| Crystal | Space group | System | Functional | Remark | Result | measured |
|---|---|---|---|---|---|---|
| intermetallic La8IrPd2 | C2/m | - | r²SCAN | - | energy of formation -0.5 eV/atom | - |
| tin fluoride SnF4 | I4/mmm | - | r²SCAN+rVV10 | - | rms displacement along one axis at 0 K (Sn) 0.033 Å; rms displacement along one axis at 0 K (F) 0.066 Å | - |
| orthorhombic silver thiophosphate (110)/hexagonal zinc oxide (10-10) | - | - | r²SCAN+rVV10 with HSE06 band edges | - | valence offset (film less substrate) 1.20 eV; conduction offset (film less substrate) 0.973 eV | - |
| yttrium magnesium carbide Y3Mg2C | Cmmm | - | r²SCAN | - | unscreened plasma energy of free electrons 2.33 eV; least unscreened plasma energy over polarisations 1.48 eV; lowest plasmon 12.64 eV; plasmonic quality −ε1/ε2 at 633 nm 0.28; sunlight absorbed by an opaque piece 46 %; daylight through a 10 nm film 38 % | - |
| intermetallic Sr2ZnSn3 | P6_3/mmc | - | r²SCAN | - | shear modulus 28 GPa; Young's modulus 68 GPa | - |
| potassium copper molybdenum bromide KCu2MoBr8 | P-1 | - | r²SCAN+U+rVV10 | - | energy above hull 43 meV/atom; density 4.22 g/cm³ | - |
| intermetallic AuAgIn (110) surface | I4mm | thickness t = 11.2 Å | r²SCAN | doubtful | work function 4.4 eV | - |
| intermetallic CoNiPd | Imm2 | - | GAM | - | computed band gap 0.0 eV | - |
| intermetallic Ti6PtPd | Pm-3 | - | PET-OMAD-S (machine-learned potential) | - | longitudinal speed of sound in a polycrystal 5.364 km/s; transverse speed of sound in a polycrystal 2.845 km/s; elastic Debye temperature 379.7 K | - |
| lanthanum cerium actinium nitride La2Ce3AcN6 | C2/m | - | r²SCAN | - | states at the Fermi level per eV per atom of its element (La 5d) 0.40; states at the Fermi level per eV per atom of its element (La 4f) 0.038; states at the Fermi level per eV per atom of its element (Ce 5d) 0.18; states at the Fermi level per eV per atom of its element (Ce 4f) 1.67; states at the Fermi level per eV per atom of its element (Ac 6d) 0.40; states at the Fermi level per eV per atom of its element (Ac 5f) 0.043 | - |
| lithium scandium oxide Li3ScO3 | R-3 | - | r²SCAN | - | volume 10 Å³/atom | - |
| Ca3SbBO3 | P63/mmc | Li on Ca's site, site 4f at 1/3 2/3 0.61, in the growth that favours it most | r²SCAN with HSE06 band edges | further charges may be stable | formation energy with Fermi level at valence band top (charge 0) 0.78 eV; formation energy with Fermi level at valence band top (charge -1) 1.64 eV | - |
| copper cobalt sulfide Cu3CoS4 | P-43m | - | r²SCAN | - | largest spin moment within a sphere 2.24 μB | - |
| silver lead gold chloride Ag2PbAuCl6 | P-1 | - | HSE06 | - | sizes of the largest moments within atomic spheres (Au) 0.46 μB; sizes of the largest moments within atomic spheres (Cl) 0.10 μB | - |
| intermetallic TaNbPt | Fmm2 | - | r²SCAN | - | computed band gap 0.0 eV | - |
| cesium lithium thorium selenide Cs2Li2ThSe4 | C2/m | neutral Li vacancy, 27 atoms per supercell | HSE06 | - | computed widest gap near the Fermi level 2.440 eV; computed gap between filled and empty levels 0.059 eV; net spin moment of the cell 1 μB; largest spin moment on one atom 0.227 μB | - |
| cerium iron hydride CeFe2H6 | P6/mmm | - | r²SCAN | - | energy above hull 0.0 meV/atom; cohesive energy 3.35 eV/atom; density 5.59 g/cm³ | - |
| Mg2GeO4 | Pnma | - | r²SCAN | - | percent change of axes for 1 percent of volume (a) 0.43; percent change of axes for 1 percent of volume (b) 0.36; percent change of axes for 1 percent of volume (c) 0.21 | - |
| Sc4CBiSb | Cmcm | - | r²SCAN | - | log moment slope with log volume -0.37; hydrostatic bulk modulus 78.7 GPa | - |
| intermetallic Co2Rh2Ga3Al | Pn-3m | - | r²SCAN | - | bulk modulus 188 GPa | - |
| NiCO4 | P2_1 | - | r²SCAN+U shifted to the HSE06 gap | - | onset of direct absorption at 1 per μm 3.54 eV; computed onset above band gap 0.06 eV; onset of direct absorption at 10 per μm 5.17 eV; direct absorption at 589 nm 0.00 per μm; efficiency of an ideal solar cell 0.5 μm thick by direct absorption 1.1 % | - |
| M'-type TaYO4 | - | - | rev-vdW-DF2 | - | computed band gap 4.0 eV | optical gap 5.1 eV (at an unstated temperature, from absorption and luminescence, on a powder) |
| magnesium zinc mercury arsenide Mg4ZnHgAs4 | P3m1 | -4.5% axial strain along [0001] at fixed cross-section | TPSS | - | median energy of the optical transitions 3.091 eV; energy relative to the unstrained cell 15.96 meV/atom; uniaxial stress, positive in tension -4.995 GPa | - |
| AgGa5Se4S4 | P-42m | - | HSE06 + spin-orbit coupling | - | undoped conductivity over relaxation time (a, 900 K) 0.00095 ×10¹⁸ per Ω m s; undoped conductivity over relaxation time (c, 900 K) 0.00060 ×10¹⁸ per Ω m s | - |